Calculated properties

Crystal  Symmetry  Case  experimental value  Method  Remark  Calculated energy band gap [eV]
Ni4FeV  No. 65  -  -  DFT-r2SCAN  doubtful  0.00
β-bismuth monoiodide  -  -  band gap = 0.14 eV (ARPES on cleaved)  DFT-HSE06  -  1.12
AgTi2N  No. 166  -  -  DFT-r2SCAN  -  0.00
copper aluminum sulfide (CuAlS2)  No. 194  +1.2% uniaxial strain along [11-20]  unstrained CuAlS2 (chalcopyrite, I-42d): band gap = 3.5 eV (298 K)  DFT-HSE06  -  2.43
GaIn2Cu3Se6  No. 5  -  -  DFT-HSE06  -  0.99
IrRhAlO6  No. 163  -  -  DFT-HSE06  -  0.00
Ni7SnP2  I4/mmm  -  -  DFT-r2SCAN  -  0.00
RuFeMg  No. 74  -  -  DFT-r2SCAN  -  0.00